First-principles data

Crystal, Symmetry, Case, Functional, Result, experiment
Li5Ba, P6/mmm, -, r2SCAN, B_0 12 GPa, -
Cd3AgKS4, Cm, -, r2SCAN, ρ 4.42 g/cc; E_hull (compound itself excluded from the hull) 44 meV atom⁻¹; E_coh 2.86 eV atom⁻¹, -
Na2O2 (sodium peroxide), P-62m, -, HSE06, heat of formation -1.06 eV atom⁻¹, formation enthalpy = -122.9 kcal/mol (298 K)
ordered Cd0.25Zn0.75Se0.5S0.25Te0.25, Cmm2, -, Stillinger-Weber (force field), B_0 73 GPa, -
TiCr2O8, C2/m, NSP calculation, r2SCAN, ρ 3.02 g/cc; E_coh 5.26 eV atom⁻¹, -
Co3LiB2, P6/mmm, -, PBE, ρ 5.66 g/cc; E_hull (compound itself excluded from the hull) 86 meV atom⁻¹; E_coh 5.04 eV atom⁻¹; DOS at E_F 0.66 per eV per atom, -
MnCoSb, R-3m, -, r2SCAN, ρ 7.93 g/cc; E_coh 3.66 eV atom⁻¹; DOS at E_F 0.451 per eV per atom, -
Pb2LaNaO6, I-42m, -, HSE06@PBE, calculated minimum direct band gap 0.592 eV, -
Y5CaP4, P-3m1, -, PBEsol, ρ 3.95 g/cc; DOS at E_F 0.29 per eV per atom, -
demicheleite-(Cl) (BiSCl), Pnma, -, HSE06, calculated band-gap energy 2.34 eV, band gap = 1.89 eV (experimental value quoted from Springer Materials)
CaTl3O, P4/mmm, -, r²SCAN+rVV10, transport spin polarisation P_t (negative for minority spin) 0.0 %; √⟨v_F²⟩ 11.21 10⁵ m/s; lowest intraband plasma frequency over all polarization directions 0.46 eV; resistivity scaling figure of merit ρ_0 × λ 14.4 10⁻¹⁶ Ω m²; resistivity–mean free path product along the most favorable axis 9.6 10⁻¹⁶ Ω m²; ω_p (maximum over directions) 7.81 eV, -
ScLuS2, Pmmn, -, isotropic Eliashberg theory in PBEsol, superconducting critical temperature T_c from the isotropic Eliashberg equations 5.4 K, -
TeO2 (tellurium dioxide), P-42_1m, -, r2SCAN, electron band mass 1.30 m0, -
RbBeVS4, I-4, -, r2SCAN, ρ 2.62 g/cc; E_hull (compound itself excluded from the hull) 23 meV atom⁻¹; E_coh 4.17 eV atom⁻¹, -
Ta2LaKO7, Amm2, -, r2SCAN, calculated minimum direct band gap 3.02 eV, -
A-type Y2O3, P-3m1, -, PBEsol, atomic volume 13.2 Å³ per atom, Y2O3 (Ia-3): volume = 14.89 Å³/atom (diffraction)